Computed values

r²SCAN predicts that LaGaO3 [Pm-3m] has a G of 116 GPa, a Young modulus of 291 GPa, a Poisson coefficient of 0.26, a mass per unit volume of 7.31 g/cm3, a bulk modulus −V(∂P/∂V) of 200 GPa and a universal elastic anisotropy index of 0.02. As measured, LaGaO3 (Pnma) has a bulk modulus of 165 GPa (second-order Birch-Murnaghan fit to published V-P data). As measured, LaGaO3 (perovskite, Pnma) has a density of 7.208 g/cm³ (from unit-cell volume). r2SCAN+rVV10 predicts that AgBO2 [C2/m] has an atomic volume of 12.0 A^3/atom. GAM predicts that intermetallic BaSn2 [P-3m1] has a lowest optical-branch frequency at the BZ center (negative for an imaginary mode) of 68.67 1/cm. HSE predicts that RaAlH5 (radium aluminum hydride) [Pna21] has a theoretical band gap of 3.76 eV. r2SCAN+rVV10 predicts that BiGa2O5 (bismuth gallium oxide) [Pnnm] has an atomic volume of 11.4 A^3/atom. r2SCAN+rVV10 gives CdAsSe2Cl [C2/m] an electric field gradient Vzz at As of -14.0 ×10²¹ V/m², a η of the EFG at As of 0.03, an absolute value of eQV_zz/h at the arsenic nucleus of 106 MHz, a highest ν_NQR(As) of 52.8 MHz, an electric field gradient Vzz at Cl of -7.65 ×10²¹ V/m² and a η of the EFG at Cl of 0.46. r2SCAN+rVV10 gives C26H22N4O2 [P-1] an elastic modulus c24 of -1.3 GPa, an elastic modulus c25 of 1.7 GPa, an elastic modulus c26 of -2.7 GPa, an elastic modulus c34 of 0.1 GPa, an elastic modulus c35 of 0.3 GPa and an elastic modulus c36 of -0.1 GPa. r2SCAN+rVV10 gives LiTlSnS2 (lithium thallium tin sulfide) [C2/m] an effective mass mn* for electrons 16° away from the a axis of 0.32 m0, an electron effective mass along b of 0.37 m0 and an electron m* at 16° relative to the a–b plane normal of 1.0 m0. r²SCAN predicts that intermetallic LaNiAgGa2 [P4/nmm] has a La 5d PDOS at EF (states/eV/La atom) of 0.88, a La 4f PDOS at EF (states/eV/La atom) of 0.080, a Ni 3d PDOS at EF (states/eV/Ni atom) of 0.47, an Ag 4d PDOS at EF (states/eV/Ag atom) of 0.082, a Ga 4s PDOS at EF (states/eV/Ga atom) of 0.028 and a Ga 4p PDOS at EF (states/eV/Ga atom) of 0.66. HSE06 + SOC gives conduction-band electrons in BiBa4AsO [I4mm] a (S²σ/τ)_max at T = 900 K subject to abs(S) ≥ 100 μV/K of 12 ×10¹⁰ W/(m K² s). r2SCAN+rVV10 predicts that Sn3Se5 (tin selenide) [P21/m] has a mass per unit volume of 5.84 g/cm3, a formation energy ΔEcp relative to the most competing phases of 14 meV/atom, a cohesive energy of 3.43 eV/atom and a DOS at EF of 0.04 per eV per atom. PET-OMat-S (machine-learned potential) gives TiNbCN [P2/m] a lowest optical-branch frequency at the BZ center (negative for an imaginary mode) of 81.99 1/cm. QSGW gives MgSnAs2 [P-4m2] a theoretical band gap of 1.05 eV. r2SCAN+rVV10 predicts that Cm B4C (010) grown on Fd-3m Si (111) has a minimum interfacial distance of 1.91 Å. r²SCAN gives intermetallic Ta5MnFe4 [P4/mmm] a Ta 5d PDOS at EF (states/eV/Ta atom) of 0.54, a Mn 3d PDOS at EF (states/eV/Mn atom) of 0.32 and a Fe 3d PDOS at EF (states/eV/Fe atom) of 0.47. r²SCAN gives Ca2Au4ZnSi3 (calcium gold zinc silicide) [P-4m2] an atomic volume of 19.1 A^3/atom. r²SCAN predicts that intermetallic Ni14RhPt [Amm2] has a Ni 3d electron count per atom (filled states) of 8.8, a Ni 3d-band center vs. EF (occupied states) of -2.28 eV, a Rh 4d electron count per atom (filled states) of 8.4, a Rh 4d-band center vs. EF (occupied states) of -3.18 eV, a Pt 5d electron count per atom (filled states) of 9.0 and a Pt 5d-band center vs. EF (occupied states) of -4.34 eV. r²SCAN predicts that BaH2 [Pnma] has an electron–LO-phonon coupling constant αe of 1.54, a polaron binding energy E_pol (electron) of 174 meV and an effective longitudinal optical phonon frequency of 110 meV. r²SCAN gives the 151Eu nuclear gamma resonance (NGR) spectrum of FeEu2SbO6 [C2/m] a Eu isomer shift relative to EuF3 of -8.2 mm/s. r2SCAN+rVV10 predicts that Ba3PbCl8 [I4/mmm] has a band center ε_3p − E_VBM of occupied Cl states of -1.16 eV. r²SCAN gives intermetallic Hf3TiZn2 [P4mm] a K0 of 118 GPa. r2SCAN+rVV10 with HSE06 band edges gives Gd on In's site in InAsS3 [Cmc21] a ZPL energy for hole capture by the -2 charge state of 1.06 eV, a reorganisation energy λ for hole capture by a centre of charge -2 of 0.60 eV, an average phonon energy ⟨ħω⟩ for hole trapping at a defect of charge -2 of 20 meV, a HR factor S, lower limit (h⁺ capture, charge state -2) of 30.0, a classical nonradiative hole-trapping barrier (defect charge -2 before capture) of 0.09 eV and a PL peak position for radiative hole capture by the -2 charge state of 0.46 eV. r2SCAN+U gives Cs2Mn3S4 [Ibam] a highest magnetic moment on any atom of 4.30 μ_B, a magnetisation μ0M of 0.00 T and an energy gain of the FM state over the most stable alternative spin configuration of -164 meV per magnetic atom. r²SCAN predicts that InAlWO6 [P-31c] has an ab-plane hole mass of 4.5 m0 and a hole mass parallel to the c-axis of 1.3 m0. HSE gives Ga5N2As3 [R3m] (in the Ga5N2P3 lattice) a DOS within ~0.2 eV of EF of 0.045 states/eV per atom. r²SCAN gives intermetallic Fe2NiRh5 [I4/mmm] a magnetisation μ0M of 1.05 T and a spin polarization at the Fermi level of -10 %. r²SCAN predicts that SrAuSn [P-6m2] has an electric field gradient Vzz at Sr of -0.08 ×10²¹ V/m², a η of the EFG at Sr of 0.00, an absolute value of eQV_zz/h at the strontium nucleus of 0.592 MHz, a highest ν_NQR(Sr) of 0.099 MHz, an electric field gradient Vzz at Sn of 14.9 ×10²¹ V/m² and a η of the EFG at Sn of 0.00. r²SCAN predicts that Ca2La3NpN6 (calcium lanthanum neptunium nitride) [P-1] has a Ca 3d PDOS at EF (states/eV/Ca atom) of 0.002, a La 5d PDOS at EF (states/eV/La atom) of 0.005, a La 4f PDOS at EF (states/eV/La atom) of 0.001, a Np 6d PDOS at EF (states/eV/Np atom) of 0.002, a Np 5f PDOS at EF (states/eV/Np atom) of 0.054 and a N 2p PDOS at EF (states/eV/N atom) of 0.002. r2SCAN+U gives Mn3NbP6O24 [R3] an atomic volume of 12.4 A^3/atom. GGA-PBEsol predicts that LuTaS4 (lutetium tantalum sulfide) [C2/c] (uniaxial strain ε = +1.5% along [001]) has a lowest optical-branch frequency at the BZ center (negative for an imaginary mode) of 69.51 1/cm. r²SCAN gives epsilon-Al8Fe5 a mean energy for a set of vacant lattice sites of 0.21 eV. r²SCAN predicts that intermetallic LaMgZn2In [I-4m2] has a G of 42.0 GPa, a Young modulus of 103 GPa, a Poisson coefficient of 0.23, a mass per unit volume of 6.04 g/cm3, a bulk modulus −V(∂P/∂V) of 63.0 GPa and a universal elastic anisotropy index of 0.20.